* cristobalite-type boron arsenate (BAsO4): first-order quasi-harmonic phonons in HSE06 (with r2SCAN's k-mesh correction) mean linear thermal expansivity α$_V$/3 at 300 K from HSE06 4.9 ppm/K, mean linear thermal expansion coefficient from 300 to 1000 K calculated with HSE06 7.1 ppm/K, Grüneisen γ (300 K, HSE06) 0.38, rate of pressure rise with temperature at constant volume (HSE06, 300 K) 0.77 MPa/K, Reuss bulk modulus B$_R$ at 300 K (HSE06) 52.6 GPa, constant-pressure heat capacity C$_p$ at 300 K (HSE06) 87.0 J/(mol K) [lab value: bulk modulus = 49 GPa (powder, high-pressure X-ray diffraction)]
* Ca$_6$HfO$_8$ [#225]: first-order quasi-harmonic phonons in HSE06 (with r2SCAN's k-mesh correction) mean linear thermal expansivity α$_V$/3 at 300 K from HSE06 11.4 ppm/K, mean linear thermal expansion coefficient from 300 to 1000 K calculated with HSE06 12.8 ppm/K, Grüneisen γ (300 K, HSE06) 1.52, rate of pressure rise with temperature at constant volume (HSE06, 300 K) 3.57 MPa/K, Reuss bulk modulus B$_R$ at 300 K (HSE06) 101.8 GPa, constant-pressure heat capacity C$_p$ at 300 K (HSE06) 314 J/(mol K)
* lanthanum tantalate (LaTaO4) [#15]: first-order quasi-harmonic phonons in HSE06 (with r2SCAN's k-mesh correction) mean linear thermal expansivity α$_V$/3 at 300 K from HSE06 10.4 ppm/K, Grüneisen γ (300 K, HSE06) 1.74, rate of pressure rise with temperature at constant volume (HSE06, 300 K) 4.04 MPa/K, Reuss bulk modulus B$_R$ at 300 K (HSE06) 121.9 GPa, constant-pressure heat capacity C$_p$ at 300 K (HSE06) 118.2 J/(mol K), HSE06 equilibrium volume at 300 K with phonon contributions 13.92 Å3/atom [lab value: LaTaO4 (Cmc21): volume = 13.63 Å³/atom (diffraction); LaTaO4 (layered perovskite): linear thermal expansion coefficient = 5.33 10⁻⁶/K (dilatometry)]
* YNiGe [#62]: first-order quasi-harmonic phonons in HSE06 (with r2SCAN's k-mesh correction) mean linear thermal expansivity α$_V$/3 at 300 K from HSE06 12.1 ppm/K, mean linear thermal expansion coefficient from 300 to 1000 K calculated with HSE06 12.6 ppm/K, Grüneisen γ (300 K, HSE06) 1.76, rate of pressure rise with temperature at constant volume (HSE06, 300 K) 3.97 MPa/K, Reuss bulk modulus B$_R$ at 300 K (HSE06) 105.6 GPa, constant-pressure heat capacity C$_p$ at 300 K (HSE06) 73.5 J/(mol K)
* YScSiO$_5$ [#15]: first-order quasi-harmonic phonons in HSE06 (with r2SCAN's k-mesh correction) mean linear thermal expansivity α$_V$/3 at 300 K from HSE06 5.5 ppm/K, mean linear thermal expansion coefficient from 300 to 1000 K calculated with HSE06 6.8 ppm/K, Grüneisen γ (300 K, HSE06) 0.90, rate of pressure rise with temperature at constant volume (HSE06, 300 K) 2.10 MPa/K, Reuss bulk modulus B$_R$ at 300 K (HSE06) 126.3 GPa, constant-pressure heat capacity C$_p$ at 300 K (HSE06) 141.6 J/(mol K)
* aluminum diboride (AlB2) [#191]: first-order quasi-harmonic phonons in HSE06 (with r2SCAN's k-mesh correction) mean linear thermal expansivity α$_V$/3 at 300 K from HSE06 9.4 ppm/K, mean linear thermal expansion coefficient from 300 to 1000 K calculated with HSE06 11.9 ppm/K, Grüneisen γ (300 K, HSE06) 1.68, rate of pressure rise with temperature at constant volume (HSE06, 300 K) 5.16 MPa/K, Reuss bulk modulus B$_R$ at 300 K (HSE06) 181.0 GPa, constant-pressure heat capacity C$_p$ at 300 K (HSE06) 48.3 J/(mol K) [lab value: bulk modulus = 170 GPa, heat capacity = 43.64 J/(mol K) (AlB2 type)]
* Be$_6$SiO$_8$ [#111]: first-order quasi-harmonic phonons in HSE06 (with r2SCAN's k-mesh correction) mean linear thermal expansivity α$_V$/3 at 300 K from HSE06 4.5 ppm/K, mean linear thermal expansion coefficient from 300 to 1000 K calculated with HSE06 7.5 ppm/K, Grüneisen γ (300 K, HSE06) 0.88, rate of pressure rise with temperature at constant volume (HSE06, 300 K) 2.53 MPa/K, Reuss bulk modulus B$_R$ at 300 K (HSE06) 186.8 GPa, constant-pressure heat capacity C$_p$ at 300 K (HSE06) 198 J/(mol K)
* delafossite CuScO2 [R-3m]: first-order quasi-harmonic phonons in HSE06 (with r2SCAN's k-mesh correction) mean linear thermal expansivity α$_V$/3 at 300 K from HSE06 4.9 ppm/K, mean linear thermal expansion coefficient from 300 to 1000 K calculated with HSE06 6.3 ppm/K, Grüneisen γ (300 K, HSE06) 0.79, rate of pressure rise with temperature at constant volume (HSE06, 300 K) 2.01 MPa/K, Reuss bulk modulus B$_R$ at 300 K (HSE06) 137.1 GPa, constant-pressure heat capacity C$_p$ at 300 K (HSE06) 78.8 J/(mol K)
* La$_2$InTe [#166]: first-order quasi-harmonic phonons in HSE06 (with r2SCAN's k-mesh correction) mean linear thermal expansivity α$_V$/3 at 300 K from HSE06 9.8 ppm/K, mean linear thermal expansion coefficient from 300 to 1000 K calculated with HSE06 10.1 ppm/K, Grüneisen γ (300 K, HSE06) 1.22, rate of pressure rise with temperature at constant volume (HSE06, 300 K) 1.44 MPa/K, Reuss bulk modulus B$_R$ at 300 K (HSE06) 47.8 GPa, constant-pressure heat capacity C$_p$ at 300 K (HSE06) 100.0 J/(mol K)
* Sc$_2$ZrS$_5$ [#12]: first-order quasi-harmonic phonons in HSE06 (with r2SCAN's k-mesh correction) mean linear thermal expansivity α$_V$/3 at 300 K from HSE06 9.8 ppm/K, mean linear thermal expansion coefficient from 300 to 1000 K calculated with HSE06 10.5 ppm/K, Grüneisen γ (300 K, HSE06) 0.77, rate of pressure rise with temperature at constant volume (HSE06, 300 K) 1.26 MPa/K, Reuss bulk modulus B$_R$ at 300 K (HSE06) 42.3 GPa, constant-pressure heat capacity C$_p$ at 300 K (HSE06) 180.8 J/(mol K)
* ScAlO3 perovskite [Pnma]: first-order quasi-harmonic phonons in HSE06 (with r2SCAN's k-mesh correction) mean linear thermal expansivity α$_V$/3 at 300 K from HSE06 7.3 ppm/K, mean linear thermal expansion coefficient from 300 to 1000 K calculated with HSE06 9.1 ppm/K, Grüneisen γ (300 K, HSE06) 1.53, rate of pressure rise with temperature at constant volume (HSE06, 300 K) 4.75 MPa/K, Reuss bulk modulus B$_R$ at 300 K (HSE06) 215.7 GPa, constant-pressure heat capacity C$_p$ at 300 K (HSE06) 88.5 J/(mol K) [lab value: linear thermal expansion coefficient = 9 10⁻⁶/K (283 to 1373 K, high-temperature X-ray powder diffraction), bulk modulus = 232 GPa (orthorhombic perovskite, 298 K)]
* BeGeN2 [I-42d]: first-order quasi-harmonic phonons in HSE06 (with r2SCAN's k-mesh correction) mean linear thermal expansivity α$_V$/3 at 300 K from HSE06 3.7 ppm/K, mean linear thermal expansion coefficient from 300 to 1000 K calculated with HSE06 6.0 ppm/K, Grüneisen γ (300 K, HSE06) 0.88, rate of pressure rise with temperature at constant volume (HSE06, 300 K) 2.30 MPa/K, Reuss bulk modulus B$_R$ at 300 K (HSE06) 206.1 GPa, constant-pressure heat capacity C$_p$ at 300 K (HSE06) 58.0 J/(mol K)
* YRhO$_3$ [#62]: first-order quasi-harmonic phonons in HSE06 (with r2SCAN's k-mesh correction) mean linear thermal expansivity α$_V$/3 at 300 K from HSE06 6.9 ppm/K, mean linear thermal expansion coefficient from 300 to 1000 K calculated with HSE06 8.3 ppm/K, Grüneisen γ (300 K, HSE06) 1.52, rate of pressure rise with temperature at constant volume (HSE06, 300 K) 4.23 MPa/K, Reuss bulk modulus B$_R$ at 300 K (HSE06) 200.6 GPa, constant-pressure heat capacity C$_p$ at 300 K (HSE06) 96.0 J/(mol K)
* Ga$_4$Si$_3$P$_4$N$_{12}$ [#218]: first-order quasi-harmonic phonons in HSE06 (with r2SCAN's k-mesh correction) mean linear thermal expansivity α$_V$/3 at 300 K from HSE06 2.1 ppm/K, mean linear thermal expansion coefficient from 300 to 1000 K calculated with HSE06 3.4 ppm/K, Grüneisen γ (300 K, HSE06) 0.54, rate of pressure rise with temperature at constant volume (HSE06, 300 K) 1.09 MPa/K, Reuss bulk modulus B$_R$ at 300 K (HSE06) 176.1 GPa, constant-pressure heat capacity C$_p$ at 300 K (HSE06) 340 J/(mol K)
* antiperovskite Lu$_3$AlC [#221]: first-order quasi-harmonic phonons in HSE06 (with r2SCAN's k-mesh correction) mean linear thermal expansivity α$_V$/3 at 300 K from HSE06 7.7 ppm/K, mean linear thermal expansion coefficient from 300 to 1000 K calculated with HSE06 8.3 ppm/K, Grüneisen γ (300 K, HSE06) 1.20, rate of pressure rise with temperature at constant volume (HSE06, 300 K) 2.10 MPa/K, Reuss bulk modulus B$_R$ at 300 K (HSE06) 89.7 GPa, constant-pressure heat capacity C$_p$ at 300 K (HSE06) 113.5 J/(mol K)
* GaAlF$_6$ [#148]: first-order quasi-harmonic phonons in HSE06 (with r2SCAN's k-mesh correction) mean linear thermal expansivity α$_V$/3 at 300 K from HSE06 21.4 ppm/K, Grüneisen γ (300 K, HSE06) 0.74, rate of pressure rise with temperature at constant volume (HSE06, 300 K) 2.02 MPa/K, Reuss bulk modulus B$_R$ at 300 K (HSE06) 31.2 GPa, constant-pressure heat capacity C$_p$ at 300 K (HSE06) 159.2 J/(mol K), HSE06 equilibrium volume at 300 K with phonon contributions 12.07 Å3/atom
* rocksalt strontia (SrO): first-order quasi-harmonic phonons in HSE06 (with r2SCAN's k-mesh correction) mean linear thermal expansivity α$_V$/3 at 300 K from HSE06 13.1 ppm/K, mean linear thermal expansion coefficient from 300 to 1000 K calculated with HSE06 14.0 ppm/K, Grüneisen γ (300 K, HSE06) 1.64, rate of pressure rise with temperature at constant volume (HSE06, 300 K) 3.56 MPa/K, Reuss bulk modulus B$_R$ at 300 K (HSE06) 87.8 GPa, constant-pressure heat capacity C$_p$ at 300 K (HSE06) 45.8 J/(mol K) [lab value: linear thermal expansion coefficient = 13.7 10⁻⁶/K, Grüneisen parameter = 1.68 (rock-salt, thermodynamic, from thermal expansion, compressibility and specific heat), bulk modulus = 88 GPa (ultrasonic pulse-echo), heat capacity = 45.14 J/(mol K) (rock salt, 298 K)]
* hafnon (hafnium orthosilicate) (HfSiO4): first-order quasi-harmonic phonons in HSE06 (with r2SCAN's k-mesh correction) mean linear thermal expansivity α$_V$/3 at 300 K from HSE06 2.9 ppm/K, mean linear thermal expansion coefficient from 300 to 1000 K calculated with HSE06 3.9 ppm/K, Grüneisen γ (300 K, HSE06) 0.76, rate of pressure rise with temperature at constant volume (HSE06, 300 K) 1.94 MPa/K, Reuss bulk modulus B$_R$ at 300 K (HSE06) 224.8 GPa, constant-pressure heat capacity C$_p$ at 300 K (HSE06) 99.6 J/(mol K) [lab value: linear thermal expansion coefficient = 3.6 10⁻⁶/K (298 to 1573 K, XRD)]
* SrSi$_6$N$_8$ [#44]: first-order quasi-harmonic phonons in HSE06 (with r2SCAN's k-mesh correction) mean linear thermal expansivity α$_V$/3 at 300 K from HSE06 3.2 ppm/K, mean linear thermal expansion coefficient from 300 to 1000 K calculated with HSE06 4.6 ppm/K, Grüneisen γ (300 K, HSE06) 0.74, rate of pressure rise with temperature at constant volume (HSE06, 300 K) 1.51 MPa/K, Reuss bulk modulus B$_R$ at 300 K (HSE06) 154.8 GPa, constant-pressure heat capacity C$_p$ at 300 K (HSE06) 218 J/(mol K)
* beta-Ga2O3 [C2/m]: first-order quasi-harmonic phonons in HSE06 (with r2SCAN's k-mesh correction) mean linear thermal expansivity α$_V$/3 at 300 K from HSE06 5.2 ppm/K, mean linear thermal expansion coefficient from 300 to 1000 K calculated with HSE06 6.7 ppm/K, Grüneisen γ (300 K, HSE06) 0.96, rate of pressure rise with temperature at constant volume (HSE06, 300 K) 2.76 MPa/K, Reuss bulk modulus B$_R$ at 300 K (HSE06) 175.7 GPa, constant-pressure heat capacity C$_p$ at 300 K (HSE06) 92.0 J/(mol K) [lab value: linear thermal expansion coefficient = 7 10⁻⁶/K, bulk modulus = 202 GPa (β), heat capacity = 91.8 J/(mol K) (298 K)]
* orthorhombic magnesium silicon nitride (MgSiN2) [#33]: first-order quasi-harmonic phonons in HSE06 (with r2SCAN's k-mesh correction) mean linear thermal expansivity α$_V$/3 at 300 K from HSE06 3.7 ppm/K, mean linear thermal expansion coefficient from 300 to 1000 K calculated with HSE06 5.5 ppm/K, Grüneisen γ (300 K, HSE06) 0.86, rate of pressure rise with temperature at constant volume (HSE06, 300 K) 2.04 MPa/K, Reuss bulk modulus B$_R$ at 300 K (HSE06) 182.6 GPa, constant-pressure heat capacity C$_p$ at 300 K (HSE06) 60.8 J/(mol K) [lab value: linear thermal expansion coefficient = 3.82 10⁻⁶/K (polycrystal, 300 K), bulk modulus = 184 GPa (powder), heat capacity = 61.72 J/(mol K) (polycrystal, 300 K, adiabatic calorimetry)]
* 413 MAX phase AlTi$_4$N$_3$: first-order quasi-harmonic phonons in HSE06 (with r2SCAN's k-mesh correction) mean linear thermal expansivity α$_V$/3 at 300 K from HSE06 6.9 ppm/K, mean linear thermal expansion coefficient from 300 to 1000 K calculated with HSE06 8.4 ppm/K, Grüneisen γ (300 K, HSE06) 1.60, rate of pressure rise with temperature at constant volume (HSE06, 300 K) 4.44 MPa/K, Reuss bulk modulus B$_R$ at 300 K (HSE06) 213.1 GPa, constant-pressure heat capacity C$_p$ at 300 K (HSE06) 150.4 J/(mol K) [lab value: linear thermal expansion coefficient = 9.4 10⁻⁶/K (average over a and c axes, neutron diffraction), bulk modulus = 185 GPa (sound velocities), heat capacity = 150 J/(mol K) (ceramic, 298 K)]
* AlSiCN [#26]: first-order quasi-harmonic phonons in HSE06 (with r2SCAN's k-mesh correction) mean linear thermal expansivity α$_V$/3 at 300 K from HSE06 3.0 ppm/K, mean linear thermal expansion coefficient from 300 to 1000 K calculated with HSE06 4.9 ppm/K, Grüneisen γ (300 K, HSE06) 0.84, rate of pressure rise with temperature at constant volume (HSE06, 300 K) 1.92 MPa/K, Reuss bulk modulus B$_R$ at 300 K (HSE06) 209.7 GPa, constant-pressure heat capacity C$_p$ at 300 K (HSE06) 57.6 J/(mol K)
* Be$_2$GeO$_4$ [#82]: first-order quasi-harmonic phonons in HSE06 (with r2SCAN's k-mesh correction) mean linear thermal expansivity α$_V$/3 at 300 K from HSE06 3.8 ppm/K, mean linear thermal expansion coefficient from 300 to 1000 K calculated with HSE06 6.4 ppm/K, Grüneisen γ (300 K, HSE06) 0.62, rate of pressure rise with temperature at constant volume (HSE06, 300 K) 1.64 MPa/K, Reuss bulk modulus B$_R$ at 300 K (HSE06) 142.4 GPa, constant-pressure heat capacity C$_p$ at 300 K (HSE06) 102.9 J/(mol K)